Calculated properties

thenardite (Na2SO4) [Fddd]
functional: r2SCAN
DOS effective mass md* of the conduction band: 0.53 mₑ
conduction band effective density of states Nc at 300 K: 9.7e+18 cm⁻³
energy of the next conduction band above the lowest one: 2.81 eV
effective hole mass: 6.6 mₑ
valence band DOS mass: 13 mₑ
effective valence band density of states (300 K): 1.1e+21 cm⁻³

GaLiSSe [Cc]
functional: r2SCAN
average atomic basin volume of lithium from Bader analysis: 3.7 Å³
average atomic basin volume of gallium from Bader analysis: 13.5 Å³
average atomic basin volume of selenium from Bader analysis: 36.3 Å³
average atomic basin volume of sulfur from Bader analysis: 32.8 Å³

Ga7BN8 [Cm]
functional: r2SCAN
volume: 10.6 Å^3/atom

magnesium metaborate [I4̄], temperature: 300
functional: r2SCAN
lattice thermal conductivity along [001] at 300 K obtained by solving the BTE with r2SCAN force constants: 7.06 W/m·K

amorphous ZrO₂–Al₂O₃–La₂O₃ (67.5 mol% ZrO₂, 24.5 mol% Al₂O₃, 7.9 mol% La₂O₃)
functional: r2SCAN+rVV10
remark: a learned potential made the glass
material density: 4.840 g/cc
Young modulus: 126.709 GPa
mean cation coordination number: 5.818
bond length (mean): 2.095 angstrom
formation energy: -3.523 eV atom⁻¹

CSn₂Y₄ [I4/mmm], substitutional Ga on the Sn site, substituted fraction x = 1/10
functional: LDA
theoretical energy separation between the highest filled and lowest empty states: 0.000 eV

Au₂CaY₃ [Pmc2₁]
functional: r2SCAN
volume: 26.9 Å^3/atom

molybdenum ditelluride [P6̄m2]
functional: r2SCAN+rVV10 and r2SCAN
frequency of the strongest IR mode: 238 cm-1
integrated molar absorption coefficient of the strongest IR band: 189 km/mol
total infrared intensity: 289 km/mol
highest polar LO phonon frequency: 293 cm-1

ordered SnSe₀.₂₅S₀.₇₅ [Pm]
functional: PBEsol
remark: doubtful: the gap is so narrow that the bands may be crossed or inverted
theoretical direct band gap: 0.309 eV
expt.: SnSe0.25S0.75 (alloy, orthorhombic, Pnma): smallest direct gap = 1.2 eV (film, UV-Vis transmission)

nickel digermanide [Cmce], neutral Ge vacancy, 8e (0.25, 0.24, 0.25), Ge-rich environment
functional: r2SCAN
unrelaxed defect formation energy: 0.82 eV
change in total magnetic moment: 0.0 Bohr magnetons

scheelite-type lithium lutetium fluoride
functional: r2SCAN with spin–orbit coupling
band gap Eg including spin-orbit coupling (r2SCAN): 7.43 eV
expt.: band gap = 10.4 eV (scheelite, single crystal)

AlLa₃S₇Zn [P6₃], substitutional Li on the Zn site
functional: r2SCAN with HSE06 band edges
remark: further charges may be stable
(-/+) thermodynamic transition level above the valence band edge: 0.41 eV
(-/+) thermodynamic transition level below the conduction band edge: 2.90 eV

CsH₃Mg [R3̄m], Cu interstitial defect, μi fixed by the host's decomposition phases
functional: r2SCAN with HSE06 band edges
formation energy ΔEf with the Fermi level at the center of the bandgap: 1.07 eV

Ga₂LaNi₂ [Fddd]
functional: r2SCAN
dNN(Ni–Ga): 2.39 angstrom
dNN(La–Ni): 2.93 angstrom

F₆InMnMo [P3̄1c], T = 300 K
functional: r2SCAN+U
v_median of heat carriers along the axis of largest κ: 1.2 km/s
median lifetime of phonons carrying heat along the best-conducting direction: 1.1 ps

Ga₃Ni₄SnSr₂ [C222], substitutional Cu on the Ni site (site 2 of 3), substituted fraction x = 1/12
functional: HSE06
substitution energy: 0.22 eV

Sb₃Tb₅ [P6₃/mcm]
functional: r2SCAN+rVV10
average atomic basin volume of terbium from Bader analysis: 21.7 Å³
average atomic basin volume of antimony from Bader analysis: 36.7 Å³

ZnSn(SO4)2 [R-3]
functional: r2SCAN
energy above the hull (EAH): 65 meV atom⁻¹
cohesive energy: 4.26 eV atom⁻¹
D_calc: 4.42 g/cc
ΔEf with SOC: -1.471 eV atom⁻¹

rhodium [P6₃/mmc], -1% equibiaxial strain in (0001)
functional: r2SCAN+SOC
electronic density of states near the Fermi level (within about 0.2 eV): 1.395 states/eV per atom
Fermi-surface average of vF: 4.324 10⁵ m/s
strain energy: 4.982 meV atom⁻¹
⟨σ∥⟩ (tension positive): -6.119 GPa

Cs₂I₂KNaO [Immm]
functional: HSE06
theoretical bandgap: 2.77 eV

paraelectric lithium niobate
functional: r2SCAN
Pugh's ratio B/G: 1.55
speed of sound (longitudinal): 8.00 km/s
transverse wave speed cT: 4.71 km/s
Debye-averaged speed of sound: 5.22 km/s
Debye temperature θD: 707 K
κ_min: 2.0 W/m·K
expt.: LiNbO3 (R3c): longitudinal speed of sound = 7.4 km/s, Debye temperature = 503 K; LiNbO3 (trigonal, R3c): transverse speed of sound = 3.777 km/s (single crystal, 293 K, Hill average of single-crystal constants, adiabatic, resonance)

ThP2O7 [Pa-3]
functional: r2SCAN
formation enthalpy: -2.97 eV atom⁻¹

sphalerite (zinc sulfide), H interstitial defect adjacent to substitutional Na on the Zn site
functional: r2SCAN
(2-/0) thermodynamic transition level above the valence band edge: 2.27 eV

F₆GePd [R3̄]
functional: r2SCAN
incompressibility: 36 GPa